At the DFT (r2SCAN) level, Ti3O (space group R32) (at 8 GPa) shows a theoretical band gap of 0.00 eV. At the hybrid DFT (HSE06) level, Sc4PAsBiSb (space group P2/m) shows a theoretical band gap of 0.00 eV. At the hybrid DFT (HSE06) level, Li2InBS4 (space group Ama2) shows a theoretical band gap of 2.53 eV. According to r²SCAN+rVV10, NaAgHgBr4 (space group Imma) has a theoretical band gap of 1.14 eV. At the hybrid DFT (HSE06) level, La6RhCl11 (space group C2/m) shows a theoretical band gap of 1.30 eV. According to HISS, ilmenite-type lithium niobate (shear strain of +1.5% between the [1-100] and [11-20] directions) has a theoretical band gap of 6.40 eV. In experiments on unstrained LiNbO3 (R3c), the optical gap is 3.78 eV. According to hybrid DFT (HSE06), AgIn5Se8 (space group P-42m) has a theoretical band gap of 1.22 eV. Experiment gives it a band gap of 1.1 eV (polycrystal, UV-vis absorption edge). According to hybrid DFT (HSE06), Be3MoN4 (space group P-43m) has a theoretical band gap of 3.79 eV.